formula & symmetry & case & lab value & method & remark & result \\
\hline
Na2MgF4 & Pbam & gap: HSE06, wavelength: 589, thickness: 500 & - & r2SCAN with independent particles and HSE06's gap, at long wavelengths & - & index of refraction n(λ → ∞) at the independent-particle level 1.34; IPA birefringence Δn(0) in the static limit 0.005 \\
orthorhombic GaPr & Cmcm & - & - & r2SCAN & 4f moments left out; the magnetic order is undecided & net magnetization 0.12 μB per atom \\
hexagonal TaU$_{2}$C$_{3}$ & P6$_{3}$/mmc & - & - & r2SCAN & - & net magnetization 0.00 μB per atom \\
monoclinic CaC$_{4}$O$_{4}$ (calcium squarate) & C2/m & - & - & HSE06, on the structure from r2SCAN & - & HSE06 electronic dielectric constant 2.87 \\
tetragonal NbTaMoC$_{3}$ & I4mm & - & - & PBEsol & - & lowest zone-center optical phonon frequency (negative if imaginary) 134.8 1/cm \\
orthorhombic TlCs$_{2}$F$_{5}$ & Cmcm & - & - & r2SCAN & - & mean atomic volume 24.7 A^3/atom \\
tetragonal Ga$_{3}$SbAs$_{2}$ & I$\bar{4}$m2 & - & - & PBEsol & - & D$_{calc}$ 5.407 g/cm3; mean nearest-neighbour distance 2.500 Å; cell length a 4.120 Å; c-axis lattice parameter 17.39 Å; mean Sb-site bond distance (CN = 4) 2.602 Å \\
tetragonal Pd$_{2}$NiCo & I4/mmm & - & - & r2SCAN & - & D$_{calc}$ 10.54 g/cm3; formation energy ΔE$_{cp}$ relative to the most competing phases 79 meV atom⁻¹; cohesive energy E$_{c}$ 4.34 eV/atom; density of states at the Fermi level 1.17 per eV per atom \\
tetragonal MgCaGe & P4/nmm & gap: HSE06, wavelength: 1064, thickness: 500 & - & an independent-particle absorption spectrum (r2SCAN, shifted to HSE06's gap) & on HSE06's gap & absorption coefficient at 1064 nm 3.56 per μm; theoretical maximum solar cell efficiency for a film 500 nm thick 13.2 %; real refractive index (1064 nm) 4.07; birefringence (λ = 1064 nm) 0.177 \\
cubic potassium metatantalate & - & +2.4% biaxial strain in the (001) plane, other dimensions held & unstrained KTaO3 (Pm-3m): smallest direct gap 4.35 eV (single crystal, spectroscopic ellipsometry) & GW (G0W0@PBE) & - & calculated direct gap E$_{g}$,dir 3.915 eV \\
1T-TaS2 & P-3m1 & sheet, 1 layer & TaS2 (P-3m1): work function 5.2 eV & rVV10 & - & work function 5.18 eV \\
Zn3(BO3)2 & C2/c & - & - & r2SCAN & - & E$_{form}$ -2.04 eV/atom \\